Sr (Fm-3m): calculated and measured properties

Young's modulus: expt.: 15.69 GPa (fcc); 16 GPa (fcc); 15.7 GPa (fcc, 300 K, annealed) | calculated: r²SCAN+rVV10 14 GPa; LDA 17.83 GPa; vdW-DF-cx 17.8 GPa; vdW-DF2 17.6 GPa; PBE 15.61 GPa; HSE06 12.1 GPa; r²SCAN 15.17 GPa; rVV10 18.3 GPa; rev-vdW-DF2 18.1 GPa; PBEsol 16.54 GPa; PBE+D3 18 GPa; vdW-DF3-opt2 18.6 GPa; AM05 17.3 GPa; BLYP 16.1 GPa
Debye temperature: expt.: 147 K (0 K, calorimetric); 148 K (calorimetric, low temperature) | calculated: HSE06 116 K; r²SCAN+D3(BJ) 133.8 K; LAK 114 K; BLYP 127 K; revPBE+D3 127 K; r²SCAN 112 K; HSE06+D3 131 K; vdW-DF-cx 129 K; PBE+D3 130 K; vdW-DF2 131 K; PBE 128 K; revTPSS 128 K; PBEsol 132 K; LDA 138 K
C11: expt.: 17 GPa (from measured phonon spectra); 14.7 GPa (single crystal, 298 K) | calculated: PBE 15.26 GPa; HSE06 14.5 GPa; PBE+D3 15.2 GPa; rev-vdW-DF2 15.3 GPa; r²SCAN+D4 16.13 GPa; PET-OMAD-S (machine-learned potential) 14.97 GPa; BLYP 13.6 GPa; vdW-DF2 15.3 GPa; revPBE+D3 14 GPa; PBEsol 15.79 GPa; LDA 17.31 GPa; LAK 14.9 GPa; AM05 14.7 GPa; r²SCAN 15.12 GPa
Volume: expt.: 56.32 Å³/atom (diffraction) | calculated: PBEsol 51.84 Å³/atom; r²SCAN 56.75 Å³/atom; rVV10 52.48 Å³/atom; PBE 54.74 Å³/atom; PBE+D3 52.11 Å³/atom; the RPA on the volume (on r²SCAN's orbitals) 54.48 Å³/atom; revPBE 57.49 Å³/atom; HSE06 57.09 Å³/atom; PET-OMAD-S (machine-learned potential) 51.97 Å³/atom; PBE0 55.71 Å³/atom; MS2 54.22 Å³/atom; vdW-DF-cx 47.76 Å³/atom; LDA 48.56 Å³/atom; vdW-DF2 54.38 Å³/atom
C44: expt.: 9.9 GPa (from measured phonon spectra) | calculated: vdW-DF-cx 15.4 GPa; revPBE+D3 14.8 GPa; PBEsol 12.15 GPa; r²SCAN+D4 10.92 GPa; r²SCAN 10.78 GPa; PBE 10.99 GPa; vdW-DF3-opt2 15.6 GPa; OFR2 9.7 GPa; SevenNet-l3i5 (machine-learned potential) 11.21 GPa; optB86b-vdW 15.5 GPa; LDA 14.21 GPa; revPBE 9.1 GPa; HSE06 6.9 GPa; LAK 8.2 GPa
Grüneisen parameter at 300 K: expt.: 0.93; 1.1 (298 K, approximate) | calculated: PBEsol 1.033; LDA 0.971; r²SCAN 1.02; PET-OMAD-S (machine-learned potential) 1.046
Heat capacity at 300 K: expt.: 26.9 J/(mol K) (heat capacity, 288 K); 26.84 J/(mol K) (heat capacity, fcc, 298 K); 26.4 J/(mol K) (heat capacity, α, 300 K) | calculated: PBEsol 25.22 J/(K mol Sr); LDA 25.08 J/(K mol Sr); PET-OMAD-S (machine-learned potential) 25.24 J/(K mol Sr); r²SCAN 25.17 J/(K mol Sr)
Cohesive energy: expt.: 39.1 kcal/mol, or 1.7 eV per atom (298 K); 39 kcal/mol, or 1.69 eV per atom (0 K, sublimation energy); 164.4 kJ/mol, or 1.704 eV per atom (fcc, sublimation enthalpy at 298 K); 165 kJ/mol, or 1.71 eV per atom (sublimation enthalpy) | calculated: r²SCAN+rVV10 1.94 eV/atom; r²SCAN 1.8 eV/atom
Lattice constant a: expt.: 6.08 Å (fcc); 6.06 Å (fcc, 298 K); 6.085 Å (α, fcc) | calculated: HSE06 6.112 Å; PBEsol 5.919 Å; LDA 5.791 Å; PBE0 6.063 Å; OFR2 6.01 Å; optB88-vdW 5.925 Å; BEEF-vdW 6.059 Å; r²SCAN 6.101 Å; BLYP 6.076 Å; r²SCANh 6.132 Å; HSE06+D3 5.965 Å; r²SCAN+D3 6.072 Å; PBE 6.026 Å; B3LYP 6.079 Å
Transverse speed of sound: expt.: 1.45 km/s; 1530 m/s, or 1.53 km/s (fcc, 298 K) | calculated: SevenNet-l3i5 (machine-learned potential) 1.595 km/s; vdW-DF-cx 1.59 km/s; LDA 1.65 km/s; PBE 1.515 km/s; BEEF-vdW 1.5 km/s; revPBE+D3 1.57 km/s; r²SCAN 1.32 km/s; LAK 1.36 km/s; PBEsol 1.61 km/s; BLYP 1.57 km/s; revPBE 1.45 km/s; optB88-vdW 1.62 km/s; AM05 1.59 km/s; vdW-DF3-opt2 1.62 km/s